## Sn3Ge3Si8 [#160], neutral Ge vacancy defect (site 1 of 3), 42-atom simulation cell, with respect to the elemental phases
r²SCAN results
E_f: 3.76 eV

## Sr5Ga6O14 [#14], Mn substitutional on Ga
r2SCAN, against HSE06's band edges results
donor ionization energy ΔE_D from the conduction band edge: 2.54 eV
acceptor ionization energy: 3.23 eV
min(E_T − E_V, E_C − E_T) for the deepest defect level: 2.22 eV

## Mg2MnIr5B2 [#127]
r²SCAN results
remark: metallic, and in good metals electrons carry most of the heat
bulk-to-shear modulus ratio: 1.93
longitudinal elastic wave velocity (v_l): 5.18 km s⁻¹
S-wave velocity V_S: 2.87 km s⁻¹
mean sound velocity v_m: 3.20 km s⁻¹
Debye temperature: 406 K
glass limit of κ_lat: 1.1 W/m-K

## RbCaFe4As4 [#123]
r²SCAN results
Fermi-level density of states: 0.56 per eV per atom

## LaSiF [#63]
r²SCAN results
unscreened Drude plasma frequency ħω_p: 2.08 eV
minimum Drude plasma frequency over polarization directions: 0.63 eV
lowest-energy plasmon: 0.63 eV
transparency window width above the plasmon energy: 0.00 eV
percentage of solar radiation absorbed by an opaque slab: 61 %
visible light transmittance of a 10 nm film: 39 %

## CaLaS2 [#166]
GGA-PBEsol results
volume: 23.3 Å^3/atom

## Ir4PtAl5 [P4/mmm], (110) surface, 8.3 Å film
r²SCAN results
electron work function: 5.11 eV

## Ga3AlP2As2 [#42], shear strain of +1.8% between the [010] and [001] directions
WC results
E(ε) − E(0): 1.277 meV/atom
stress in shear: 1.034 GPa

## BaAl2Si2 (001) surface [#62], Ba termination above Si
r²SCAN results
surface energy σ: 0.82 J m-2

## Li2Ca2Br3Cl3 [#1]
r2SCAN+D3(BJ)-ATM results
remark: doubtful: it includes the strain energy of another functional's geometry
enthalpy of formation: -2.37 eV/atom

## CaYPuO6 [#163]
r²SCAN results
enthalpy of formation: -3.01 eV/atom

## CaMnTi(PO4)3 [#9]
HSE results
maximum absolute local magnetic moment on Mn (atomic-sphere integration): 3.27 μB

## Sr2YNbO6 (strontium yttrium niobate) [#14]
HSE results
calculated minimum direct energy gap: 4.92 eV
expt.: band gap = 3.9 eV (powder, diffuse reflectance)

## anosovite-type tantalum(V) nitride
r2SCAN+rVV10 results
remark: the highest polar mode's
TO phonon wavenumber at the Brillouin zone centre: 860 cm⁻¹

## Pd2Si(10-10) grown on LaMg3(100)
r2SCAN+rVV10 results
interface separation energy: 2.67 J m-2
shortest film–substrate distance: 2.54 Å
Φ(Pd2Si) − Φ(LaMg3): 1.68 eV

## Pt5InSi [#123]
AM05 results
mean density of states in a window of roughly ±0.2 eV centred on E_F: 0.456 states/eV per atom